Computed values

In experiments on Mg0.5Zn0.5O (alloy), the band gap is 4.5 eV (film). MgZnO2 (P-6m2) ((0001) biaxial strain, ε = -1%) was studied in HSE06@PBE, where its theoretical band gap equals 3.11 eV.
Within GW (G0W0 from PBE), PbTiO3 (P4mm) ((001) biaxial strain, ε = +1%) is found to have a theoretical band gap of 3.40 eV.
Within r2SCAN, GdO(OH) (Pca21) is found to have a largest atomic moment of 6.86 μB, a magnetisation of 0.00 T and a lead of parallel spins over the best other order of -3 meV per magnetic atom.
PtO2 (Pbcn) (temperature: 300) was studied in Boltzmann equation in PET-MAD, on a structure that the potential relaxed and DFT didn't, where its share of the lattice thermal conductivity that is tunnelling between modes at 300 K by the Boltzmann equation in a learned potential equals 0.0 %, its share of the heat-carrying phonons' scattering that is by four-phonon collisions at 300 K by the Boltzmann equation in a learned potential equals 2 % and its free path beyond which half of the heat is carried at 300 K by the Boltzmann equation in a learned potential equals 120.2 nm.
Within HSE06, CuAuI2 (Cmme) is found to have a theoretical band gap of 2.14 eV.
AuSbTe (C2/c) was studied in HSE06 with spin-orbit coupling, where its valley splitting of the valence edge in HSE06 equals 0.000 meV.
Within PBE, SmPtSi (P63/mmc) is found to have a density of 9.83 g/cm³, an energy above competing phases of 31 meV/atom and a states at Fermi level of 0.86 per eV per atom.
Rb2Tl2In (I4/mmm) was studied in r2SCAN+rVV10, where its density equals 5.86 g/cm³, its energy above competing phases equals 71 meV/atom, its cohesive energy equals 1.93 eV/atom and its states at Fermi level equals 0.20 per eV per atom.
BaCaZr2O6 (Pmn21) was studied in r2SCAN, where its volume equals 13.9 Å³/atom.
Li2AgAsSe4 (I-42m) was studied in r2SCAN, where its formation energy equals -0.60 eV/atom.
Within PBE, CeZrTaO6 (Cm) is found to have a largest atomic moment of 0.93 μB, a magnetisation of 0.09 T and a lead of parallel spins over the best other order of 0.0 meV per magnetic atom.
Within r2SCAN+rVV10, Be2P3O6F7 (I212121) is found to have a density of 1.21 g/cm³, an energy above competing phases of 9 meV/atom and a cohesive energy of 5.12 eV/atom.
ZnGa2Se4 (I-4) (same cell size and shape as ZnGa2S4) was studied in PBEsol, where its hole mass (harmonic mean over directions) equals 0.227 m_e.
Ta2MoN3 (P-62m) was studied in PBEsol, where its elastic constant C33 equals 650.1 GPa, its elastic constant C44 equals 163.6 GPa, its Drude plasma energy (mean over directions) equals 4.426 eV, its Drude plasma energy (in the basal plane) equals 3.741 eV, its Drude plasma energy (along c) equals 5.548 eV and its resistivity times mean free path, ρλ (mean over directions) equals 10.23 10⁻¹⁶ Ω m².
Lu6Co6Ni16Al (P3m1) was studied in r2SCAN (remark: the magnetic order is undecided), where its magnetic moment equals 0.00 μB/atom.
BiB2AsO6 (P21) was studied in DD-RSH-CAM with spin-orbit coupling, where its theoretical band gap equals 7.85 eV.
Mn5FeC3 (Pmn21) was studied in r2SCAN, where its formation energy equals -0.04 eV/atom.
Within r2SCAN, Zn2NI (I-42d) is found to have a magnetic moment of 0.00 μB/atom.
Within PBE, Ca4SO3 (Pm-3m) is found to have an electron effective mass of 0.50 m_e.
Within HSE06, half-Heusler LuNiSb (F-43m) is found to have a theoretical smallest direct gap of 1.588 eV.
Within r2SCAN, AgSn3SbTe5 (R3m) is found to have a magnetic moment of 0.00 μB/atom.
Within PBE, LaZnSn (P63/mmc) is found to have a volume of 26.6 Å³/atom.
Within a constant relaxation time in r2SCAN with spin-orbit coupling, CaNd3ON3 (P4/mmm) (temperature: 600, doping: 20) is found to have a Seebeck coefficient with 10²⁰ electrons per cm³ at 600 K from the bands alone of -99 μV/K and a Seebeck coefficient with 10²⁰ holes per cm³ at 600 K from the bands alone of 238 μV/K.
When AlH3 (Pnnm) at ambient pressure is measured, the volume is 9.52 Å³/atom (293 K, diffraction). alpha-alane (AlH3) (at p = 3 GPa) was studied in LDA, where its volume equals 7.3 Å³/atom.
Na4Cu2OTe2 (I4/mmm) was studied in r2SCAN (remark: without LO-TO splitting), where its highest zone-center phonon equals 775 cm-1.
Within PBE, CoSi3BP4 (P1) is found to have a formation energy of -0.34 eV/atom.
The (11-20) surface of Cd2Mn3Te5 (R3m) (4.5 Å film) was studied in PBE (remark: not the ground state), where its surface ionization energy equals 4.59 eV.
Nb2Sb2S4F (R-3m) was studied in vdW-DF-cx, where its formation energy equals -1.07 eV/atom.
Within r2SCAN+rVV10, Cs2CaYBr6 (R3m) is found to have a magnetic moment of 0.00 μB/atom.
Ni2ZrTe2 (I-42d) was studied in r2SCAN, where its formation energy equals -0.65 eV/atom.
RbLuHfO4 (Pmma) was studied in HSEsol, where its theoretical band gap equals 5.70 eV.
TmGaO3 (P63cm) was studied in r2SCAN, where its volume equals 11.8 Å³/atom.